Simulation summary

compound	symmetry	system	measured	theory	remark	result
Te5 Y1	P4/nmm	-	-	r²SCAN+rVV10	-	ΔH_f -0.66 eV/atom
Os1 Pb2 Zr6	Cmcm	-	-	r2SCAN meta-GGA	-	density 9.40 g/cm³; energy relative to the most stable decomposition products 68 meV/atom; cohesive energy 5.62 eV/atom; density of states at the Fermi energy 0.70 per eV per atom
B3 Li1 S6 Sr1	Cc	-	-	HSE06 hybrid DFT	-	computed minimum vertical gap between the valence and conduction bands 4.01 eV
I1 Ru2 Y2	P63/mmc	-	-	r²SCAN+rVV10	-	density 6.48 g/cm³; energy relative to the most stable decomposition products 87 meV/atom; cohesive energy 5.31 eV/atom; density of states at the Fermi energy 0.64 per eV per atom
Heusler MgNi2In	Fm-3m	-	-	DFT (PBEsol)	-	B_0 122 GPa
Hf1 S1 Se3 Sn1	-	2D sheet, biaxial in-plane strain ε = -1.5%	-	r2SCAN meta-GGA	-	ionisation energy 6.16 eV
SrPd2Ge	R-3m	-	-	r2SCAN meta-GGA	-	density 7.93 g/cm³; cohesive energy 4.18 eV/atom; density of states at the Fermi energy 0.22 per eV per atom
Al1 Li4 Zn1	P3m1	-	-	DFT (PBEsol)	-	phonon-limited electrical resistivity at 300 K in the lowest-resistivity direction 12.64 micro-ohm cm; maximum-to-minimum directional resistivity ratio 1.44; electron-phonon resistivity at 77 K in the Ziman approximation 1.84 micro-ohm cm; temperature coefficient of the phonon-limited resistivity at 300 K 0.39 % per K; electron momentum relaxation time at 300 K (Drude model) 10.2 fs; plasma frequency (PBEsol) 5.83 eV
Eu1 H3 O3	P21/m	-	-	r²SCAN+rVV10	-	maximum local magnetic moment 5.95 μ_B; spontaneous magnetization 0.00 T; lowest energy among non-FM spin configurations, referenced to FM -2 meV per magnetic atom
AcCu3Zn2	P6/mmm	-	-	r2SCAN meta-GGA	-	ΔH_f -0.17 eV/atom
Cr5 Na3 O8	R-3m	-	-	r²SCAN+U	the magnetic order is undecided	magnetization M 0.00 μ_B/atom
Mg2PCl	R-3m	-	-	r²SCAN+rVV10	-	magnetization M 0.00 μ_B/atom
WTeS	P63mc	-	-	r²SCAN+D4	-	density 8.85 g/cm³; energy relative to the most stable decomposition products 82 meV/atom
BaAuSi	P-6m2	-	-	DFT (PBE)	-	ΔH_f -0.60 eV/atom
CdCl2-type CdBr2	-	under biaxial strain of +2.4% in the (0001) plane	-	rev-vdW-DF2	-	softest optical mode frequency at q = 0 (negative if unstable) 75.55 cm-1; κ_l,avg (300 K) 1.210 W m⁻¹ K⁻¹; lattice contribution to the thermal conductivity normal to the c axis at 300 K 1.517 W m⁻¹ K⁻¹; lattice thermal conductivity parallel to c (300 K) 0.598 W m⁻¹ K⁻¹; isotopically pure lattice thermal conductivity κ_pure at 300 K, averaged over x, y and z 1.213 W m⁻¹ K⁻¹
zinc-blende ZnS	-	uniaxial [110] strain of +2%	unstrained ZnS (F-43m): volume 20.51 Å³/atom (diffraction)	PBE+D4+U	-	volume 19.1 Å3/atom
Li2 Sn1 Zn1	F-43m	-	-	r2SCAN meta-GGA	-	magnetization M 0.00 μ_B/atom
ordered ZnS0.5Te0.5	P3m1	under biaxial strain of +2% in the (0001) plane	unstrained ZnS0.5Te0.5 (alloy): band gap 2.36 eV	HSE06@PBE	-	computed VBM–CBM gap 1.09 eV
As1 Au1 Tl1	P21/c	-	-	r²SCAN+rVV10	-	density 10.91 g/cm³; cohesive energy 3.14 eV/atom; density of states at the Fermi energy 0.096 per eV per atom
Cd1 K2 S4 Si1	I-42m	-	-	HSEsol	-	volume 23.4 Å3/atom
Pb2Be2MgS5	C2/m	(100) surface, 19.3 Å film	-	r2SCAN meta-GGA	-	surface ionisation energy 5.56 eV
F7 K1 Sn1 Zr1	Cmcm	-	-	r²SCAN+rVV10	-	ΔH_f -3.36 eV/atom
Be1 S3 Zn2	P3m1	-	-	DFT (PBEsol)	-	electron band mass 0.21 m_e
Ba2 Be1 P2	Ibam	-	-	r²SCAN+rVV10	-	Fröhlich coupling constant for electrons 0.90; binding energy of the large electron polaron 28.5 meV; mean LO-phonon energy E_LO 32 meV; static dielectric constant used in the polaron calculation 19.2